DFT results

According to DFT-PBEsol, FeCaSrBaO5 (Imm2, #44) (at 8 GPa) has a lattice constant a of 3.657 Å, a lattice constant b of 5.670 Å, a lattice constant c of 10.99 Å, a density of 5.841 g/cm³, a mean distance to the nearest neighbour of 2.073 Å and a shortest distance from Ba to its first shell of neighbours of 2.726 Å.
At the DFT-PBEsol level, SmCuO2 (R-3m) shows a lattice constant a of 3.638 Å, a lattice constant c of 16.81 Å, a density of 6.355 g/cm³, a mean distance to the nearest neighbour of 1.925 Å and a shortest distance between two atoms of 1.789 Å. Experiment gives SmCuO2 (R-3m) a = 3.663, c = 17.078 Å (delafossite).
According to DFT-r2SCAN, rock-salt CdS (Fm-3m, #225) has a lattice constant a of 5.454 Å. In the lab, CdS (Fm-3m) shows a = 5.464 Å (powder).
At the HSE06+D3 level, SnTeS4 (P2/m, #10) shows a lattice constant a of 6.078 Å, a lattice constant b of 3.706 Å, a lattice constant c of 6.447 Å, a density of 4.283 g/cm³, a mean distance to the nearest neighbour of 2.580 Å and a β of the conventional cell of 90.00 °.